monoclinic Gd2MoO6 by HSE06 → calculated band gap 3.46 eV; vs observed: band gap = 3.28 eV (powder, absorption edge from reflection spectrum)
MnRu4V3 [R-3m] by r2SCAN → electrons per atom (filled shells, V 3d) 3.8, band centre from the Fermi level (filled shells, V 3d) -2.93 eV, electrons per atom (filled shells, Mn 3d) 5.5, band centre from the Fermi level (filled shells, Mn 3d) -3.08 eV, electrons per atom (filled shells, Ru 4d) 7.3, band centre from the Fermi level (filled shells, Ru 4d) -3.46 eV
Ba2Ga3MgPt4 [P-4m2] by r2SCAN → states at Fermi level with spin-orbit coupling 0.49 per eV per atom
Fe2PuCl8 [C2/m] by r2SCAN+U+rVV10 shifted to the HSE06 gap → calculated onset above band gap 0.03 eV, onset of direct absorption at 10 per μm 0.66 eV, direct absorption at 589 nm 0.97 per μm, efficiency of an ideal solar cell 0.5 μm thick by direct absorption 14.5 %
CaCuScTe3 [P2_1/m] by r2SCAN with spin–orbit coupling (remark: The undoped crystal's own electrons and holes change the coefficient by 10 μV/K or more up to 10¹⁹ per cm³ at 600 K and up to 10²⁰ at 900 K, and the second set's often at heavier doping and lower temperature too. Those values, of which some even have their sign reversed, hang on the gap, and on giving electrons and holes the same relaxation time. r2SCAN usually makes a gap too narrow. HSE06 gives these bands a gap of 0.70 eV) → undoped Seebeck coefficient (600 K) -8 μV/K, undoped Seebeck coefficient (900 K) -14 μV/K
rhombohedral PdCoO2(01-12) grown on tetragonal InGaAs2(100) [zincblende (110)] by r2SCAN+rVV10 → shortest distance across 2.42 Å, interface dipole 0.489 eV
Cr3Pt5 [Cmmm] by r2SCAN → bulk modulus 214 GPa
Mn2TiS4 [Imma] by r2SCAN → states at the Fermi level per eV per atom of its element (Mn 3d) 0.14, states at the Fermi level per eV per atom of its element (Ti 3d) 0.59, states at the Fermi level per eV per atom of its element (S 3p) 0.10
CaIn2O4 [Fd-3m], Ni substitutional on In (Ni_In) by r2SCAN with HSE06 band edges → zero phonon line (hole capture at charge 0) 1.84 eV, relaxation energy (hole capture at charge 0) 0.97 eV, mean phonon energy (hole capture at charge 0) 48 meV, lower bound on the Huang Rhys factor (hole capture at charge 0) 20.1, classical barrier to nonradiative capture (hole capture at charge 0) 0.20 eV, emission peak if radiative (hole capture at charge 0) 0.87 eV
amorphous Si0.3Ga0.26Zn0.25W0.19O1.81 by r2SCAN+rVV10 (remark: a learned potential made the glass; this method failed its lab check; its conductivities tend to be low) → Allen-Feldman thermal conductivity (100 K) 0.333 W/(m K), Allen-Feldman thermal conductivity (150 K) 0.425 W/(m K), Allen-Feldman thermal conductivity (200 K) 0.484 W/(m K), Allen-Feldman thermal conductivity (250 K) 0.525 W/(m K), Allen-Feldman thermal conductivity (400 K) 0.599 W/(m K), Allen-Feldman thermal conductivity (500 K) 0.625 W/(m K)
BiS [Cm] by r2SCAN+rVV10 → calculated band gap 0.00 eV
Ca2MgHgSb4 [I-4m2] by MACE-MPA-0 (machine-learned potential) → lowest optical phonon at the zone centre (negative if imaginary) -48.82 cm⁻¹
Sc2MgRh4Ga [P4/mmm] by r2SCAN → elastic constant (C11) 259 GPa, elastic constant (C12) 110 GPa, elastic constant (C13) 108 GPa, elastic constant (C33) 258 GPa, elastic constant (C44) 74.0 GPa, elastic constant (C66) 75.5 GPa
amorphous Al0.74Sr0.26O1.37 by r2SCAN+rVV10 (remark: a learned potential made the glass; this method failed its lab check; its conductivities tend to be low) → Allen-Feldman thermal conductivity (100 K) 0.441 W/(m K), Allen-Feldman thermal conductivity (150 K) 0.638 W/(m K), Allen-Feldman thermal conductivity (200 K) 0.781 W/(m K), Allen-Feldman thermal conductivity (250 K) 0.883 W/(m K), Allen-Feldman thermal conductivity (400 K) 1.05 W/(m K), Allen-Feldman thermal conductivity (500 K) 1.11 W/(m K)
BrSeSr [Cmce] by r2SCAN+rVV10 → permittivity at 633 nm (ε1) 0.13, permittivity at 633 nm (ε2) 0.52
Co4Ir3 [R3m], Ru substitutional on Co (Ru_Co) (site 3 of 4), 25% Ru-doped by MVS → density of states within about 0.4 eV of the Fermi level 1.061 states/eV per atom, spin polarisation near the Fermi level -30.19 %, net spin moment of the cell 6.324 μB, largest spin moment on one atom 1.987 μB